When BaIn2TiF8 [P2/m, #10] is calculated with r2SCAN+U, the average QTAIM atomic volume of Ba is 25.7 Å³, the average QTAIM atomic volume of In is 29.6 Å³, the average QTAIM atomic volume of Ti is 6.5 Å³ and the average QTAIM atomic volume of F is 15.8 Å³.
When strontium zirconium selenide (SrZrSe3) [Pnma, #62] is calculated with r2SCAN + SOC (remark: The undoped crystal's own electrons and holes change the coefficient by 10 μV/K or more up to 10¹⁸ per cm³ at 600 K and up to 10¹⁹ at 900 K, and the second set's often at heavier doping and lower temperature too. Those values hang on the gap, and on giving electrons and holes the same relaxation time. r2SCAN usually makes a gap too narrow. HSE06 gives these bands a gap of 0.69 eV), the intrinsic c-axis thermopower at 300 K is 64 μV/K.
We ran r2SCAN meta-GGA on Sr2Pt3Zn4Ga [P-4m2] and found that its imaginary dielectric function ε2 (interband only) at 3 eV is 9.0 and its imaginary dielectric function ε2 (interband only) at 5 eV is 4.4.
When Hf2TiSiO8 [I-4m2, #119] (at 9 GPa) is calculated with r2SCAN meta-GGA, the computed E_gap is 4.38 eV.
We ran r2SCAN meta-GGA on TlMgF5 [C2/c, #15] and found that its average QTAIM atomic volume of Tl is 14.5 Å³, its average QTAIM atomic volume of Mg is 4.5 Å³ and its average QTAIM atomic volume of F is 15.5 Å³.
We ran r2SCAN + SOC on valence-band holes in LaMgAuP2 [P3m1, #156] (remark: The undoped crystal's own electrons and holes change the coefficient by 10 μV/K or more up to 10¹⁸ per cm³ at 600 K and up to 10¹⁹ at 900 K, and the second set's often at heavier doping and lower temperature too. Those values hang on the gap, and on giving electrons and holes the same relaxation time. r2SCAN usually makes a gap too narrow. HSE06 gives these bands a gap of 0.81 eV) and found that its Seebeck coefficient at 300 K and a carrier concentration of 1e+18 cm⁻³ is 431 μV/K, its Seebeck coefficient at 300 K and a carrier concentration of 1e+19 cm⁻³ is 244 μV/K, its Seebeck coefficient at 300 K and a carrier concentration of 1e+20 cm⁻³ is 102 μV/K and its Seebeck coefficient at 300 K and a carrier concentration of 1e+21 cm⁻³ is 26 μV/K.
We ran r2SCAN meta-GGA on Sr4PdIn3 [Pmm2] and found that its imaginary dielectric function ε2 (interband only) at 0.5 eV is 34, its imaginary dielectric function ε2 (interband only) at 0.75 eV is 33, its imaginary dielectric function ε2 (interband only) at 1 eV is 26, its imaginary dielectric function ε2 (interband only) at 1.25 eV is 16, its imaginary dielectric function ε2 (interband only) at 1.5 eV is 19 and its imaginary dielectric function ε2 (interband only) at 2 eV is 10.
When BeNH [Pmn21] is calculated with r2SCAN+rVV10, the average volume per atom is 8.2 Å^3/atom.
We ran r2SCAN meta-GGA on CaZr5N6 [C2/m] and found that its imaginary dielectric function ε2 (interband only) at 0.5 eV is 58, its imaginary dielectric function ε2 (interband only) at 0.75 eV is 51, its imaginary dielectric function ε2 (interband only) at 1 eV is 15, its imaginary dielectric function ε2 (interband only) at 1.25 eV is 6.6, its imaginary dielectric function ε2 (interband only) at 1.5 eV is 3.4 and its imaginary dielectric function ε2 (interband only) at 2 eV is 1.3.
We ran DFT (PBEsol) on Ni2Mo2AgCu3 [P4mm] and found that its mean density of states in a window of roughly ±0.2 eV centred on EF is 0.718 states/eV per atom.
When a (001) slab of Al2VO5 [Cmcm, #63] (9.6 Å film) is calculated with r2SCAN meta-GGA, the magnetic moment is 0.12 μB/atom.
We ran r2SCAN+rVV10 on R-3c GaBO3(10-11)/Ibam Ba2ZnAs2(010) and found that its W_sep is 1.40 J/m^2, its minimum interfacial distance is 2.36 Å and its interface dipole potential is 1.87 eV.
When Rb4IrO6 [R-3c, #167] is calculated with r2SCAN meta-GGA, the saturation magnetization is 0.055 T and the spin polarisation at the Fermi level is 99 %.
We ran r2SCAN with HSE06 band edges on an O vacancy (VO) in FrSc(SeO4)2 [P-3, #147] (site 2d at 1/3 2/3 0.13) (remark: further charges may be stable) and found that its number of unpaired electrons per defect of charge +2 is 0.00, its number of unpaired electrons per defect of charge +1 is 1 and its number of unpaired electrons per defect of charge 0 is 0.00.
We ran optB88-vdW on Ba4Pt2ZnCuSb4 [Imm2, #44] and found that its average volume per atom is 30.3 Å^3/atom.
We ran r2SCAN meta-GGA on TiPtNiZn [I-4m2] (-2.25% uniaxial strain along [100]) and found that its unit cell dimension c is 7.327 Å, its ρ is 11.31 g/cm3, its mean distance to the closest neighbouring atom is 2.618 Å, its shortest bond length from Pt to its first coordination sphere is 2.639 Å, its maximum distance from Pt to its first-shell neighbors is 2.713 Å and its mean strain normal to the load axis is 0.990 %.
We ran HSE06 hybrid DFT on Ba3B2Se6 [C2/m] and found that its computed minimum direct energy gap is 2.66 eV and its computed electronic band gap Eg with SOC included is 2.54 eV.
When wolframite-type nickel molybdate [P2/c, #13] (-2% biaxial strain in the (001) plane) is calculated with HSE06 hybrid DFT, the computed E_gap is 2.88 eV. When unstrained NiMoO4 (P2/c) is measured, the band gap is 1.7 eV (polycrystal, 295 K, optical reflectance edge).
We ran r2SCAN+rVV10 on I4/mmm In(001)/P6_3/mcm Hf5Si3(10-10) and found that its W_sep is 2.69 J/m^2, its minimum interfacial distance is 2.68 Å and its contact potential difference Φ(In) − Φ(Hf5Si3) is 0.236 eV.
We ran HSE06 hybrid DFT on C4H9FeN2O2S [C2/m, #12] and found that its computed E_gap is 3.41 eV.
When Fm-3m Ag(100) on I-42d CuInTe2(001), fit 3 is calculated with r2SCAN+rVV10, the minimum interfacial distance is 2.71 Å and the interface dipole potential is -1.16 eV.
When MgCuAu3 [C2/c] is calculated with r2SCAN meta-GGA, the volume-specific absorption cross-section σ_abs/V of a small sphere in H₂O (400–700 nm) is 26 μm²/μm³ and the volume-specific absorption cross-section σ_abs/V of a small sphere in H₂O (700–1350 nm) is 1.7 μm²/μm³.
When CaVO2 [R-3m, #166] is calculated with r2SCAN+U, the K0 is 148 GPa.
When I-4 ZnAl2Te4(100)/F-43m InP(100) is calculated with r2SCAN+rVV10, the W_sep is 0.75 J/m^2, the minimum interfacial distance is 2.27 Å and the interface dipole potential is 0.20 eV.